Computed values

In experiments on InGeTe3 (R-3), the longitudinal speed of sound is 2.842 km/s (polycrystal), the transverse speed of sound is 1.452 km/s (polycrystal) and the mean speed of sound is 1.615 km/s (polycrystal, Debye average of longitudinal and transverse speeds). At the r²SCAN+rVV10 level, InGeTe3 (R-3) shows a B/G of 1.76, a longitudinal wave speed c_L of 2.81 km s⁻¹, a shear sound velocity of 1.60 km s⁻¹, an average sound velocity of 1.77 km s⁻¹, a T_Debye of 167 K and a minimum lattice contribution to the thermal conductivity of 0.33 W/m·K.